Measured properties

As measured, ZnAl2O4 (Fd-3m, 56 atoms per cell, 295 K, synchrotron powder X-ray diffraction) is found to have a unit cell volume of 529.3 Å³.
As measured, CsAlAs3H5O12 (Cc, Z = 4, 293 K, diffraction) is found to have a unit cell volume of 1029 Å³.
As measured, RbPb2Br5 (tetragonal (NH4)Pb2Br5 type, I4/mcm, Z = 4, 300 K, synchrotron X-ray powder diffraction) is found to have a unit cell volume of 1041 Å³.
As measured, Ni3Al (L12, Pm-3m, Z = 1, polycrystal, X-ray diffraction) is found to have a unit cell volume of 45.4 Å³.